crystal, space group, experiment, theory, result
Al2NiLu, Cmcm, -, GGA-PBE, mass per unit volume 6.99 g/cm3; E_compound − E_competing phases -39 meV atom⁻¹; crystal binding energy relative to isolated atoms 4.59 eV/atom; D(E_F) 0.42 per eV per atom
Nb2TaSiB, Pmc21, -, GGA-PBE, mass per unit volume 9.40 g/cm3; E_compound − E_competing phases 59 meV atom⁻¹; crystal binding energy relative to isolated atoms 7.23 eV/atom; D(E_F) 0.21 per eV per atom
MnZr3N, Cmcm, -, r²SCAN+rVV10, mass per unit volume 6.64 g/cm3; E_compound − E_competing phases 33 meV atom⁻¹; crystal binding energy relative to isolated atoms 6.12 eV/atom; D(E_F) 0.71 per eV per atom
CrCoSiP, P21, -, r2SCAN meta-GGA, mass per unit volume 6.22 g/cm3; crystal binding energy relative to isolated atoms 4.35 eV/atom; D(E_F) 0.17 per eV per atom
FeRbBr3, Ibam, -, r2SCAN meta-GGA, mass per unit volume 4.37 g/cm3; crystal binding energy relative to isolated atoms 3.11 eV/atom
SmSBr, P21/c, "density 5.35 g/cm³ (monoclinic, X-ray density)", r²SCAN+rVV10, mass per unit volume 5.38 g/cm3; E_compound − E_competing phases -7 meV atom⁻¹
NbTmHo2O7, Cm, -, GGA-PBE, mass per unit volume 8.00 g/cm3; E_compound − E_competing phases 30 meV atom⁻¹
A15 Ta3Sb, -, -, r2SCAN meta-GGA, mass per unit volume 15.05 g/cm3; D(E_F) 0.30 per eV per atom
TaIrSn, F-43m, -, r²SCAN+rVV10, mass per unit volume 13.85 g/cm3; E_compound − E_competing phases -166 meV atom⁻¹; crystal binding energy relative to isolated atoms 7.01 eV/atom
CuRhH4, P4/mmm, -, r2SCAN meta-GGA, mass per unit volume 7.16 g/cm3; crystal binding energy relative to isolated atoms 2.99 eV/atom; D(E_F) 0.083 per eV per atom
Ir3ThB2, P6/mmm, -, r2SCAN meta-GGA, mass per unit volume 16.49 g/cm3; E_compound − E_competing phases 15 meV atom⁻¹; crystal binding energy relative to isolated atoms 7.36 eV/atom; D(E_F) 0.30 per eV per atom
K4RbAs2, R-3m, -, r²SCAN+rVV10, mass per unit volume 2.59 g/cm3; E_compound − E_competing phases 14 meV atom⁻¹; crystal binding energy relative to isolated atoms 1.99 eV/atom
Co2NiNa2S4, C2/m, -, r²SCAN+rVV10, mass per unit volume 3.41 g/cm3; E_compound − E_competing phases 131 meV atom⁻¹; crystal binding energy relative to isolated atoms 3.91 eV/atom
Sr2CO6Se, Pm, -, GGA-PBEsol, mass per unit volume 4.30 g/cm3
Ti2SrN2Br4, P21/m, -, r²SCAN+rVV10, mass per unit volume 4.14 g/cm3; E_compound − E_competing phases 88 meV atom⁻¹; crystal binding energy relative to isolated atoms 4.85 eV/atom
InSm3N, Pm-3m, -, GGA-PBE, mass per unit volume 7.92 g/cm3; E_compound − E_competing phases -113 meV atom⁻¹; D(E_F) 0.37 per eV per atom
NbTaC, P3m1, -, r2SCAN meta-GGA, mass per unit volume 11.33 g/cm3; mean nearest-neighbour (NN) spacing 2.191 Å; unit-cell edge length a 3.121 Å; c-axis length 4.963 Å; mean Nb-site bond distance (CN = 3) 2.203 Å
Th4Ni3Rh, P21/m, -, r2SCAN meta-GGA, mass per unit volume 11.48 g/cm3; E_compound − E_competing phases 16 meV atom⁻¹; crystal binding energy relative to isolated atoms 5.92 eV/atom; D(E_F) 0.82 per eV per atom
InCd4Gd, F-43m, -, r2SCAN meta-GGA, mass per unit volume 8.31 g/cm3; crystal binding energy relative to isolated atoms 1.89 eV/atom; D(E_F) 0.52 per eV per atom
RhZrSb, F-43m, -, r²SCAN+rVV10, mass per unit volume 8.48 g/cm3; E_compound − E_competing phases -296 meV atom⁻¹; crystal binding energy relative to isolated atoms 6.00 eV/atom
NiCuF6, R-3, -, r2SCAN meta-GGA, mass per unit volume 4.52 g/cm3; crystal binding energy relative to isolated atoms 3.52 eV/atom
Na3Mn2FeO6, C2/m, -, r²SCAN+U+rVV10, mass per unit volume 4.33 g/cm3; E_compound − E_competing phases 23 meV atom⁻¹
Na2BaUOS4, P4/m, -, r2SCAN meta-GGA, mass per unit volume 4.47 g/cm3; E_compound − E_competing phases 144 meV atom⁻¹; crystal binding energy relative to isolated atoms 4.56 eV/atom
Co6Fe3Pr2Si9, I4/mmm, -, r2SCAN meta-GGA, mass per unit volume 6.80 g/cm3; E_compound − E_competing phases 27 meV atom⁻¹; D(E_F) 0.43 per eV per atom
CuYBaTe3, Cmcm, -, r²SCAN+rVV10, mass per unit volume 6.03 g/cm3; E_compound − E_competing phases -34 meV atom⁻¹; crystal binding energy relative to isolated atoms 4.52 eV/atom
WZnCa2N4, I-4, -, r2SCAN meta-GGA, mass per unit volume 5.34 g/cm3; E_compound − E_competing phases 57 meV atom⁻¹; crystal binding energy relative to isolated atoms 5.03 eV/atom
rock-salt MgS, Fm-3m, "density 2.66 g/cm³ (calculated from X-ray cell), a = 5.2 Å (298 K, X-ray powder diffraction)", GGA-PBEsol, mass per unit volume 2.693 g/cm3; mean nearest-neighbour (NN) spacing 2.590 Å; unit-cell edge length a 5.180 Å; mean S-site bond distance (CN = 6) 2.590 Å
Fe2As2O7, P1, -, r²SCAN+U, mass per unit volume 4.57 g/cm3
TlLaTe2, R-3m, -, r²SCAN+rVV10, mass per unit volume 6.65 g/cm3; E_compound − E_competing phases -2 meV atom⁻¹; crystal binding energy relative to isolated atoms 4.22 eV/atom
Sn2La3Si, Cmcm, -, r2SCAN meta-GGA, mass per unit volume 6.26 g/cm3; E_compound − E_competing phases 36 meV atom⁻¹; crystal binding energy relative to isolated atoms 4.68 eV/atom; D(E_F) 0.68 per eV per atom
LaBC8, C2/m, -, GGA-PBE, mass per unit volume 3.45 g/cm3; E_compound − E_competing phases 33 meV atom⁻¹; crystal binding energy relative to isolated atoms 7.44 eV/atom; D(E_F) 0.22 per eV per atom
ScCoH6, F-43m, -, r2SCAN meta-GGA, mass per unit volume 3.03 g/cm3; E_compound − E_competing phases -18 meV atom⁻¹; crystal binding energy relative to isolated atoms 3.19 eV/atom